Computed values

According to r²SCAN, CaIrO3 (P6322, hexagonal) has a C_abs/V of a small sphere in water (400–700 nm) of 2.9 μm²/μm³ and a C_abs/V of a small sphere in water (700–1350 nm) of 15 μm²/μm³.
At the r2SCAN+rVV10 level, Tl2GaBr3 (Immm) shows an energy above the convex hull of 106 meV per atom, an energy of cohesion of 2.79 eV atom⁻¹, a D_calc of 5.87 g/cm3 and a formation energy with SOC of -0.706 eV atom⁻¹.
At the DD-RSH-CAM level, naphthalene (C10H8) (at 1.5 GPa) shows a computed min. direct gap of 5.199 eV. Measurements on C10H8 (P21/c) at ambient pressure find a band gap of 5.5 eV (upper end of the quoted range of measured gaps).
At the r²SCAN level, CaCoRhP2 (I-4m2, tetragonal) shows a log-log slope of magnetic moment versus volume of 2.19 and a bulk modulus of 118 GPa.
According to r²SCAN, Cu10Te4S13 (Cm, monoclinic) has a cell volume per atom of 20.2 Å3/atom.
At the r2SCAN+rVV10 level, In3AlSb4 (I-42m, tetragonal) (at 300 K) shows an ω at 50% κph accumulation of 28 cm-1 and an ω at 90% κph accumulation of 63 cm-1.
According to HSE, Ti6Si2C (P4/mmm, tetragonal) has a C33 of 197.2 GPa, a C44 of 81.34 GPa, a ν_VRH of 0.298, a longitudinal sound velocity vl (polycrystalline) of 7.603 km/s, a polycrystalline transverse sound velocity of 4.076 km/s and a Debye temperature from elastic wave velocities of 555.6 K.
At the r²SCAN level, Mg3CdO4 (Pmmm, orthorhombic) shows a compression modulus of 160 GPa.